Within PBEsol, NaSbF6 in Fm-3m, no. 225 (pressure: 10 GPa) is found to have a lowest zone-centre optic mode frequency (negative when imaginary) of -117.1 cm-1.
Within r2SCAN, LaMn4Sb12 in Im-3, no. 204 is found to have a ρ_calc of 6.89 g/cc, a decomposition energy (negative if stable) of 86 meV per atom, an energy of cohesion of 3.00 eV atom⁻¹ and a total density of states (TDOS) at E_F of 0.40 per eV per atom.
Within r2SCAN, As2P2S4 in C2/c, no. 15 is found to have a ρ_calc of 2.68 g/cc and an energy of cohesion of 3.21 eV atom⁻¹.
full-Heusler TiFe2Sn was studied in PBEsol (remark: without LO-TO splitting), where its top zone-centre optical mode equals 272 cm-1.
Within PBEsol, Sc4Co7Ge6 in Im-3m, no. 229 (under uniaxial strain of -0.8% in the [111] direction) is found to have a density of states within about 0.4 eV of the Fermi energy of 0.585 states/eV per atom.
Within phonons alone in PBEsol, at 300 K, HfTi2Os3 in P4/mmm is found to have an electron mean free path λ (300 K) of 52.2 nm.
Within optB86b-vdW, CuPt-ordered GaAlAs2 is found to have a ρ_calc of 4.42 g/cc and a decomposition energy (negative if stable) of 4 meV per atom.
NbPd3 in I4/mmm, no. 139 (at the lattice parameters of NbNi3) was studied in PBEsol, where its density of states within about 0.2 eV of the Fermi energy equals 0.376 states/eV per atom and its mean magnitude of the group velocity on the Fermi surface equals 5.494 10⁵ m/s.
Ho3RhAu2Cd3 in P-62m, no. 189 (element: H) was studied in r2SCAN, where its mean hydrogen binding energy in the H-filled host equals 0.24 eV.
Mg-doped GaAs (10^18.5 cm⁻³) grown at 850 °C with an anion share of 0.5 was studied in VASP (PBEsol with hybrid band edges), where its log10 of the p-type carrier density in 1/cm³ equals 18.50, its acceptor ionization energy E_A equals 0.0203 eV, its decimal logarithm of the solubility in atoms per cubic centimetre equals 18.81 and its dopant chemical potential relative to saturation equals -0.134 eV.
Fe2OCl4 in P21/m, no. 11 was studied in r2SCAN, where its enthalpy of formation equals -1.17 eV atom⁻¹.
Hf2Zr3NbN6 in P3m1, no. 156 (shear strain of +3.6% between the [1-100] and [0001] directions) was studied in r2SCAN, where its computed bandgap energy equals 0.00 eV.
K2Se3 in Cmc21 was studied in r²SCAN, of the electrons alone, at long wavelengths, where its birefringence Δn equals 0.914 and its optical refractive index equals 2.399.
Fe2TaIn in Fm-3m was studied in r2SCAN, where its maximum on-site magnetic moment equals 2.35 Bohr magnetons, its magnetization equals 0.00 T, its abs(P(E_F)) equals 0.0 % and its energy advantage of parallel spin alignment over the best alternative arrangement equals -188 meV per magnetic atom.
Within r²SCAN+D4, NbSeBr in C2/m, no. 12 is found to have a ρ_calc of 5.62 g/cc and a decomposition energy (negative if stable) of 157 meV per atom.
Within LAK, AlGaN2 in R-3m, no. 166 (at the lattice parameters of ScGaN2) is found to have an electron effective mass m* of 0.30 m_0.
Hg3ZrTe2Br6 in P21/c, no. 14 was studied in r²SCAN+rVV10 with independent particles and HSE06's gap, where its absorption coefficient at 589 nm equals 0.00 per μm.
HgMo3Te2Se4 in P-6m2, no. 187 was studied in r²SCAN+rVV10, where its frequency of the lowest Γ-point optical mode equals 14 cm-1 and its max. Gamma-point phonon frequency (incl. LO/TO splitting) equals 347 cm-1.
Within r2SCAN, BaZnSe2 in P3121, no. 152 is found to have a computed minimum direct band gap of 2.56 eV.
Pt2Al3 in P-3m1, no. 164 was studied in PBEsol, where its computed bandgap energy equals 0.00 eV.
Within r²SCAN+rVV10, Tl5Te2Cl in I4/mcm, no. 140 is found to have a ρ_calc of 8.51 g/cc, a decomposition energy (negative if stable) of 6 meV per atom and an energy of cohesion of 2.81 eV atom⁻¹.
Within PBE, the (010) facet of ZrTiSi2 in Pmc21, no. 26 (film 15.4 angstroms in thickness) is found to have a density of states within about 0.2 eV of the Fermi energy of 0.631 states/eV per atom.
hexagonal ZnTe in P63mc, no. 186 was studied in r2SCAN, where its V/N equals 28.3 Å^3/atom. Experimentally, it has a volume of 27.59 Å³/atom (diffraction).
Within PET-OMat-S (machine-learned potential), fcc Ca in Fm-3m, no. 225 ((111) biaxial strain, ε = +2%) is found to have a V/N of 43.4 Å^3/atom. In experiments on unstrained Ca (Fm-3m), the volume is 43.34 Å³/atom (diffraction).
α-ZrNCl in Pmmn was studied in a calculation of effective masses (r²SCAN on HSE06+D3's structure, without spin-orbit coupling), where its effective hole mass m_h* along the direction of largest mass equals 28.25 m_0, its hole density-of-states effective mass equals 1.48 m_0, its energy separation to the next band at the valence band maximum equals 0.98 eV and its smallest energy separation to the next band among states near the valence band maximum equals 0.95 eV.
Within r²SCAN+U fit to orders, Monte Carlo, TlMnCl3 in Pnma, no. 62 (transition: Néel) is found to have a T_N (fit to magnetic configurations) of 88 K. In experiments on TlMnCl3 (phase not stated), the Néel temperature is 118 K (weakly ferromagnetic at 108 K).
GaP, doped with 10^18.95 cm⁻³ Be, grown at 1000 °C with anion share 0.55 was studied in our DFT code (r²SCAN) (remark: in holes, at the solubility limit), where its log₁₀ of the upper limit on doping in cm⁻³ equals 20.19.
Within HSE06, Mg2AsN3 in Cc, no. 9 is found to have a computed bandgap energy of 3.58 eV.
ScTiRhPd in F-43m, no. 216 was studied in linear response in PBEsol, where its electron-phonon coupling parameter λ_el-ph equals 0.98.
TiWN in P3m1 was studied in PBEsol, where its lattice constant a equals 2.979 Å, its c-axis length equals 4.652 Å, its ρ_calc equals 11.41 g/cc and its average nearest-neighbor distance ⟨d_NN⟩ equals 2.073 Å.
Within HSE06, NaLaTiO4 in P4/nmm is found to have a computed minimum direct band gap of 4.37 eV and a ρ_calc of 4.93 g/cc.
Within r2SCAN, MgGe(PO4)2 in C2/m is found to have a ρ_calc of 3.80 g/cc, a decomposition energy (negative if stable) of 29 meV per atom and an energy of cohesion of 5.30 eV atom⁻¹.